Computed values

formula, symmetry, system, functional, remark, result, measured
c-boron nitride, -, carbon at the nitrogen position adjacent to hydrogen at an interstitial site (C_N–Hᵢ), HSE06 hybrid DFT, -, "binding energy (C_N (q = -1) + Hᵢ (q = +1) -> (C_N–Hᵢ) (q = 0), positive if bound) 2.30 eV; binding energy (C_N (q = -1) + Hᵢ (q = -1) -> (C_N–Hᵢ) (q = -2), positive if bound) -0.60 eV", -
tetragonal LuLiSn₂, "P4/nmm, #129", cell parameters taken from LuZnSn₂, optB88-vdW, -, theoretical energy gap 0.00 eV, -
monoclinic ordered Cs₀.₅Rb₀.₅O₂, "C2/m, #12", -, r2SCAN meta-GGA, -, effective electron mass at 2° to the [10−1] direction 1.3 m₀; electron effective mass along [101] 2.4 m₀; me* along b 3.5 m₀, -
monoclinic NiVO₄, "C2/c, #15", temperature: 300, Boltzmann equation in r2SCAN+U, without scattering by spins, "average lattice thermal conductivity at 300 K (r2SCAN+U) 10.77 W m-1 K-1; lattice thermal conductivity along the least conductive direction at 300 K (BTE, r2SCAN+U) 7.76 W m-1 K-1; lattice thermal conductivity anisotropy κ_max/κ_min at 300 K (r2SCAN+U, BTE) 1.85", -
monoclinic ordered SiTe₁.₅S₀.₅, "Cm, #8", -, HSE06 + SOC, -, Seebeck coefficient α at 900 K without doping -446 uV/K, -
Co2Pt2GeSi, P4mm, -, r2SCAN meta-GGA, -, interband part of Im ε(ω) at a photon energy of 0.5 eV 33; interband part of Im ε(ω) at a photon energy of 0.75 eV 27; interband part of Im ε(ω) at a photon energy of 1 eV 31; interband part of Im ε(ω) at a photon energy of 1.25 eV 31; interband part of Im ε(ω) at a photon energy of 1.5 eV 26; interband part of Im ε(ω) at a photon energy of 2 eV 19, -
tetragonal ordered Mg₀.₅Zn₁.₅Hf, "P4/mmm, #123", -, r2SCAN meta-GGA, -, CIELAB lightness L* 76; a* 1; b* 2; chroma C* 2, -
monoclinic Nb₂V₃As₂, "C2/m, #12", -, r2SCAN meta-GGA, -, V–As nearest-neighbor distance 2.46 angstrom; Nb–As nearest-neighbor distance 2.68 angstrom, -
orthorhombic RbKSbF₅, "Cmcm, #63", -, r2SCAN + SOC, -, r²SCAN energy gap with spin-orbit interaction 5.26 eV, -
monoclinic CH₃NH₃AsO₂·H₂O, "P2₁, #4", electrons as charge carriers, HSE06 + SOC, -, (PF/τ)_max (300 K) 8.9 ×10¹⁰ W/(m K² s); (PF/τ)_max (600 K) 22 ×10¹⁰ W/(m K² s); (PF/τ)_max (900 K) 30 ×10¹⁰ W/(m K² s), -
Ba2Zn4In3Al, P-4m2, -, r2SCAN meta-GGA, -, Al quadrupolar coupling magnitude 6.08 MHz; frequency of the uppermost Al NQR line 1.82 MHz, -
hP12-WB2, P63/mmc, -, BEEF-vdW, -, density of states within about 0.4 eV of the Fermi energy 0.276 states/eV per atom, -
tetragonal YIrAs, "I4₁md, #109", -, r2SCAN meta-GGA, -, interband part of Im ε(ω) at a photon energy of 3 eV 9.7; interband part of Im ε(ω) at a photon energy of 5 eV 8.0, -
tetragonal NdFe₄Al₈, "I4/mmm, #139", -, r2SCAN meta-GGA, "metallic, and in good metals electrons carry most of the heat", "Pugh's ratio B/G 1.30; speed of longitudinal sound waves 6.66 km s⁻¹; transverse speed of sound 4.10 km s⁻¹; mean sound velocity vm 4.53 km s⁻¹; Debye characteristic temperature 547 K; κL,min 1.4 W m-1 K-1", -
rhombohedral Sc₃MgCo₈, "R3m, #160", -, r2SCAN meta-GGA, -, 3d-projected electron count per Sc site in the occupied bands 2.0; band center ε_3d − EF of occupied Sc states -2.26 eV; 3d-projected electron count per Co site in the occupied bands 7.8; band center ε_3d − EF of occupied Co states -2.62 eV, -
orthorhombic silver aluminum oxide (AgAlO₂), "Pna2₁, #33", -, v2-sregTM, -, median optical transition energy 7.577 eV, -
B11 ZrAg, "P4/nmm, #129", -, rVV10, -, atomic volume 20.6 Å³/atom, volume 19.85 Å³/atom (diffraction)
orthorhombic Hg₂CdS₃, "Cmc2₁, #36", -, r2SCAN+rVV10, -, electric field gradient Vzz at Cd -0.093 ×10²¹ V/m²; EFG asymmetry parameter η at the Cd site 0.74, -
rhombohedral CoNi₃GeSi₃, "R3, #146", biaxially strained by -1.5% in the (0001) plane, SevenNet-l3i5 (machine-learned potential), -, ΔE vs. the undeformed cell 3.273 meV atom⁻¹; mean in-plane stress σ∥ (positive = tensile) -2.954 GPa, -
orthorhombic ZnInAlF₆, "Imma, #74", -, r2SCAN meta-GGA, -, formation energy from the elements -2.98 eV/atom, -
tetragonal GdOsRhSi₂, "I-4m2, #119", -, r2SCAN meta-GGA, -, average Bader volume per Gd atom 16.4 Å³; average Bader volume per Os atom 22.2 Å³; average Bader volume per Rh atom 18.6 Å³; average Bader volume per Si atom 13.1 Å³, -
tetragonal YScRh₄Ga₂, "P4/mmm, #123", -, r2SCAN meta-GGA, -, free-carrier plasma energy without interband screening 2.78 eV; lowest principal unscreened plasma frequency 2.59 eV; lowest plasmon excitation energy 14.36 eV; LSPR quality factor −ε′/ε″ (λ = 633 nm) 0.31; percentage of solar radiation absorbed by an opaque slab 45 %; light transmittance τv of a 10 nm layer 37 %, -
alpha-Ga₄GeO₈, -, gallium on the germanium site (GaGe), r2SCAN with HSE06 band edges, -, "0–0 transition energy for electron capture starting from charge state 0 2.92 eV; relaxation energy E_rel (electron capture, initial charge 0) 1.13 eV; mean phonon energy ħω for electron capture at q = 0 56 meV; lower bound on the Huang–Rhys factor S for electron capture in charge state 0 20.0; classical barrier for nonradiative electron capture in the 0 charge state 0.71 eV; vertical emission energy for radiative electron capture by the 0 state 1.79 eV", -
rhombohedral CaCdSe₂, "R-3m, #166", -, r2SCAN meta-GGA, -, formation energy from the elements -1.46 eV/atom, -
hexagonal ordered In₀.₂₅Al₀.₇₅Se, "P6₃mc, #186", -, HSE06+D3(BJ), -, compression modulus 36 GPa, -
TiV3In2C2, P3m1, -, r2SCAN meta-GGA, -, formation energy from the elements -0.52 eV/atom, -
monoclinic sodium monogermanide (NaGe), "C2/c, #15", -, r2SCAN meta-GGA, -, energy above the ground-state hull 0.0 meV atom⁻¹; cohesion energy 2.69 eV/atom; crystal density 3.22 g/cc, "NaGe (monoclinic, P21/c): density 3.14 g/cm³ (X-ray density)"
CaMgTe2, R-3m, -, an optimally tuned hybrid (PBE-based), -, short-range HFX fraction αSR (tuned) 36.4 %; spread of the Wannier function used for tuning 3.04 Å², -
monoclinic ScSbSe₃, "P2₁/m, #11", +2% [100] uniaxial strain, r2SCAN+D3(BJ), -, min. optical phonon freq. at Γ (imag. as negative) 52.06 cm⁻¹, -
MgCdO2, Cm, -, r2SCAN + SOC, -, Seebeck coefficient α at 900 K without doping -668 uV/K, -
tetragonal Li₃CuCl₄, "I-42m, #121", -, PET-OMat-S (machine-learned potential), -, Hill shear modulus 9.46 GPa; Young's modulus (Voigt–Reuss–Hill average) 25.60 GPa; C11 36.15 GPa; C12 25.51 GPa; C13 25.51 GPa; C33 36.55 GPa, -
Pd(111) bonded to LaPO₄(010) (monazite structure), -, -, r2SCAN+rVV10, -, equilibrium interfacial distance d0 1.94 angstrom, -